Task: estimate the GGA-PBEsol result for ordered Zr₀.₅Ti₀.₅Te (P-6m2) (1/1 superlattice).
Answer: volume 21.9 Å³/atom

Task: estimate the r²SCAN result for Ac4Cu3GaO12 (Im-3m).
Answer: volume 12.1 Å³/atom

Task: estimate the r²SCAN result for ordered Ba₀.₅Ca₀.₅ZnSn (P-3m1).
Answer: volume 27.9 Å³/atom

Q: What does PET-OMAD-S (machine-learned potential) give for Mg2Zn3S4Se (Imm2)?
A: The volume is 21.1 Å³/atom.

Q: What does r²SCAN give for Zn₃LaSi₂ (C2/m)?
A: The volume is 18.4 Å³/atom.

Q: What does r²SCAN give for Y₃Se₂S (Immm)?
A: The volume is 23.0 Å³/atom.

Q: What does HSE06 give for ordered Zn₀.₂Cd₀.₈Se₀.₂Te₀.₈ (Imm2)?
A: The volume is 32.7 Å³/atom.

Q: What does r²SCAN give for SrCuTeF (P4/nmm)?
A: The volume is 20.7 Å³/atom.

Task: estimate the r²SCAN result for Rb3K(TeO3)2 (P-3m1).
Answer: volume 22.4 Å³/atom

Q: What does r²SCAN give for Ti₂HfAg₂S₆ (P-31m)?
A: The volume is 19.4 Å³/atom.

Task: estimate the optB88-vdW result for Ga₃AgBa (I4mm).
Answer: volume 24.0 Å³/atom

Task: estimate the optB86b-vdW result for NiCoB₂ (Pmn2₁).
Answer: volume 7.9 Å³/atom

Task: estimate the r2SCAN+rVV10 result for MgSe (R-3m).
Answer: volume 29.1 Å³/atom

Q: What does r²SCAN give for MgSnSi4O10 (P4/ncc)?
A: The volume is 12.8 Å³/atom.

Task: estimate the r2SCANh result for ZnAlSbTe (Pmn21).
Answer: volume 28.9 Å³/atom

Q: What does r2SCAN+rVV10 give for a random substitutional alloy of Cd₀.₁₁₄Zn₀.₈₈₆Te (F-43m)?
A: The volume is 28.8 Å³/atom.

Task: estimate the r²SCAN result for ZnV₄C₂P (P-6m2).
Answer: volume 11.5 Å³/atom

Task: estimate the GGA-PBEsol result for Hf2TiW3C2 (P3m1) (+2.25% biaxial strain in the (0001) plane).
Answer: volume 15.1 Å³/atom

Q: What does r²SCAN give for AgAu (Pmma)?
A: The volume is 17.4 Å³/atom.

Task: estimate the AM05 result for cubic Rb₂S.
Answer: volume 39.0 Å³/atom
Measurements on Rb2S (Fm-3m) find a volume of 37.31 Å³/atom (diffraction).

Task: estimate the r²SCAN result for InAlF4 (Cc).
Answer: volume 13.6 Å³/atom

Q: What does r2SCAN+rVV10 give for RbH₂S₃ (C2)?
A: The volume is 23.6 Å³/atom.

Task: estimate the PET-OMAD-S (machine-learned potential) result for V₂Ta₅ (I4/mmm).
Answer: volume 16.4 Å³/atom

Task: estimate the r2SCAN+rVV10 result for La4SnBiO (Cmcm).
Answer: volume 29.6 Å³/atom

Q: What does r2SCAN+rVV10 give for Ag₃CuMg₄Sb₄ (I-4c2)?
A: The volume is 21.4 Å³/atom.

Task: estimate the r²SCAN result for Al₆CrTi (P4/mmm).
Answer: volume 15.1 Å³/atom

Q: What does r²SCAN give for NaIrS₂O₈ (C2/m)?
A: The volume is 12.2 Å³/atom.

Task: estimate the r²SCAN result for Tl₆HgZr (P4mm).
Answer: volume 27.4 Å³/atom

Q: What does r²SCAN give for PtFe₄Hf (F-43m) (parallel spin configuration) (remark: doubtful)?
A: The volume is 13.5 Å³/atom.

Q: What does HSE06 give for ordered In₀.₆Ga₀.₂Al₀.₂N (R3m) (biaxially strained by +1.5% in the (10-10) plane)?
A: The volume is 13.8 Å³/atom.

Task: estimate the r2SCAN+U result for Cu₃SmBa₂O₆ (P4/mmm).
Answer: volume 14.9 Å³/atom

Q: What does r²SCAN give for ordered Sn₀.₄₅Ge₀.₁₅Si₀.₄ (C2)?
A: The volume is 26.8 Å³/atom.